Q: What does HSE06 give for C<sub>4</sub>H<sub>6</sub>N<sub>6</sub>O [Cc]?
A: The calculated band gap E<sub>g</sub> is 5.38 eV.

Task: estimate the HSE06 result for PtBi<sub>2</sub>Se [R-3m].
Answer: calculated band gap E<sub>g</sub> 0.00 eV

Task: estimate the HSEsol result for ordered K<sub>0.5</sub>Na<sub>0.5</sub>SrCl<sub>3</sub> [R3].
Answer: calculated band gap E<sub>g</sub> 6.53 eV

Task: estimate the HSE06 result for Mg3Hf5O13 [R-3].
Answer: calculated band gap E<sub>g</sub> 5.38 eV

Task: estimate the HSE06 result for HfNb<sub>2</sub>Te<sub>4</sub>Se<sub>2</sub> [P3m1].
Answer: calculated band gap E<sub>g</sub> 0.00 eV

Task: estimate the HSE06+D3(BJ) result for CdI2-type hafnium diselenide.
Answer: calculated band gap E<sub>g</sub> 1.17 eV
In the lab, it shows a band gap of 1.13 eV (1T octahedral layered).

Q: What does GW (G0W0 from r²SCAN) give for holmium stannate pyrochlore (remark: 4f levels left out)?
A: The calculated band gap E<sub>g</sub> is 5.14 eV.

Q: What does optB88-vdW give for fergusonite lanthanum niobate (under biaxial strain of +1% in the (010) plane)?
A: The calculated band gap E<sub>g</sub> is 3.75 eV.
Measurements on unstrained LaNbO4 (monoclinic fergusonite, C2/c) find a band gap of 4.35 eV (powder, UV-vis diffuse reflectance).

Q: What does HSE06 give for Ag2NbVS4 [P-6m2]?
A: The calculated band gap E<sub>g</sub> is 0.24 eV.

Task: estimate the an optimally tuned hybrid with spin-orbit coupling result for stannite-type Cu<sub>2</sub>ZnSiTe<sub>4</sub>.
Answer: calculated band gap E<sub>g</sub> 0.94 eV
In experiments on it, the band gap is 1.47 eV (stannite, 300 K, direct).

Task: estimate the HSE06 result for GdAu2(SO4)4 [C2/m].
Answer: calculated band gap E<sub>g</sub> 1.98 eV

Q: What does HSE06 give for Pd2Cm2O7 [Fd-3m]?
A: The calculated band gap E<sub>g</sub> is 1.52 eV.